DFT results

When CaPO3F [C2/m, No. 12] is calculated with r2SCAN, of the electrons alone, at long wavelengths, the refractive index is 1.572 and the optical anisotropy Δn is 0.037. When Be(OH)F [Cc] is calculated with r2SCAN, of the electrons alone, at long wavelengths, the refractive index is 1.439 and the optical anisotropy Δn is 0.016. When Ge2TeI2 [R3m] is calculated with r2SCAN, of the electrons alone, the refractive index is 3.390 and the optical anisotropy Δn is 0.793. When RbCdHfF7 [Cmcm, No. 63] is calculated with r2SCAN, of the electrons alone, at long wavelengths, the refractive index is 1.491 and the optical anisotropy Δn is 0.018. We ran r2SCAN, of the electrons alone, at long wavelengths on titanite (CaTiSiO5) [C2/c, No. 15] and found that its refractive index is 2.028 and its optical anisotropy Δn is 0.213. Measurements on CaTiSiO5 (C2/c) find a refractive index of 1.9 (sphene (titanite), at 589 nm, least principal value). Measurements on CaTiSiO5 (sphene) find a size of the birefringence of 0.12 (at 589 nm). When ilmenite NaSbO3 [R-3, No. 148] is calculated with r2SCAN, of the electrons alone, at long wavelengths, the refractive index is 1.761 and the optical anisotropy Δn is 0.206. Experiment gives it a refractive index of 1.75 (powder, commercial grade, about 95% pure) and a size of the birefringence of 0.21 (at 589 nm, optically negative, rotary compensator). We ran r2SCAN, of the electrons alone, at long wavelengths on GeO2 [I-42d, No. 122] and found that its refractive index is 1.620 and its optical anisotropy Δn is 0.010. Measurements on GeO2 (hexagonal, P3121) find a size of the birefringence of 0.04. Measurements on GeO2 (quartz, P3121) find a refractive index of 1.735. When Na3PO4 [Pmn2_1, No. 31] is calculated with r2SCAN, of the electrons alone, at long wavelengths, the refractive index is 1.473 and the optical anisotropy Δn is 0.004. As measured, Na3PO4 (P-421c) has a refractive index of 1.499 (at 589 nm, middle principal value). When Ra2LuPaO6 [Fm-3m] is calculated with r2SCAN, of the electrons alone, at long wavelengths, the refractive index is 2.040 and the optical anisotropy Δn is 0.000. When GaGeSiP [R3m, No. 160] is calculated with r2SCAN, of the electrons alone, the refractive index is 3.380 and the optical anisotropy Δn is 0.074. When AlSbTe [Pnma, No. 62] is calculated with r2SCAN, of the electrons alone, the refractive index is 3.090 and the optical anisotropy Δn is 0.369. When Nd3GaO6 [Cmc21] is calculated with r2SCAN, of the electrons alone, at long wavelengths, the refractive index is 2.000 and the optical anisotropy Δn is 0.031. When orthorhombic PrGaO3 is calculated with r2SCAN, of the electrons alone, at long wavelengths, the refractive index is 2.126 and the optical anisotropy Δn is 0.041. When Al4As2O9 [Pbam, No. 55] is calculated with r2SCAN, of the electrons alone, at long wavelengths, the refractive index is 1.834 and the optical anisotropy Δn is 0.041. When K2SiH6 [P6_3mc, No. 186] is calculated with r2SCAN, of the electrons alone, at long wavelengths, the refractive index is 1.719 and the optical anisotropy Δn is 0.036. When InHI2 [Immm, No. 71] is calculated with r2SCAN, of the electrons alone, at long wavelengths, the refractive index is 2.289 and the optical anisotropy Δn is 0.265. When beta-NbO(PO4) [Pnma, No. 62] is calculated with r2SCAN, of the electrons alone, at long wavelengths, the refractive index is 1.958 and the optical anisotropy Δn is 0.109. We ran HSE06, of the electrons alone, at long wavelengths on LiAcSbH [P3m1, No. 156] and found that its refractive index is 3.165 and its optical anisotropy Δn is 0.122. When Pb2B2O5 [C2/c, No. 15] is calculated with r2SCAN, of the electrons alone, at long wavelengths, the refractive index is 2.030 and the optical anisotropy Δn is 0.154. When InTiNbO6 [P4_2, No. 77] is calculated with r2SCAN, of the electrons alone, at long wavelengths, the refractive index is 2.331 and the optical anisotropy Δn is 0.122. We ran r2SCAN, of the electrons alone, at long wavelengths on Na3ScBr6 [P21/c] and found that its refractive index is 1.795 and its optical anisotropy Δn is 0.019. We ran r2SCAN, of the electrons alone, at long wavelengths on cubic double perovskite Pb2MgWO6 and found that its refractive index is 2.440 and its optical anisotropy Δn is 0.000. We ran r2SCAN, of the electrons alone, at long wavelengths on BiAlO3 [R3m, No. 160] and found that its refractive index is 2.304 and its optical anisotropy Δn is 0.076. When RbK2Li(SO4)2 [P-3m1, No. 164] is calculated with r2SCAN, of the electrons alone, at long wavelengths, the refractive index is 1.536 and the optical anisotropy Δn is 0.005. When CsAuF4 [I-4m2, No. 119] is calculated with r2SCAN, of the electrons alone, at long wavelengths, the refractive index is 1.379 and the optical anisotropy Δn is 0.131. When NaHoTi2O6 [Pmc2_1, No. 26] is calculated with r2SCAN, of the electrons alone, at long wavelengths, the refractive index is 2.296 and the optical anisotropy Δn is 0.057. We ran r2SCAN, of the electrons alone, at long wavelengths on Sr2O(CO3) [Amm2, No. 38] and found that its refractive index is 1.719 and its optical anisotropy Δn is 0.123. We ran r2SCAN, of the electrons alone, at long wavelengths on NaSbS2 [R-3m, No. 166] and found that its refractive index is 2.955 and its optical anisotropy Δn is 0.957. We ran r2SCAN, of the electrons alone, at long wavelengths on SnRe2O9 [C2/c] and found that its refractive index is 1.776 and its optical anisotropy Δn is 0.046. When LiTi2N3 [Immm, No. 71] is calculated with r2SCAN, of the electrons alone, at long wavelengths, the refractive index is 3.637 and the optical anisotropy Δn is 0.511. When Ga4SiP2S [I-4, No. 82] is calculated with r2SCAN, of the electrons alone, at long wavelengths, the refractive index is 3.121 and the optical anisotropy Δn is 0.008. When Na3LiBe2F8 [P2_1/c, No. 14] is calculated with r2SCAN, of the electrons alone, at long wavelengths, the refractive index is 1.360 and the optical anisotropy Δn is 0.001.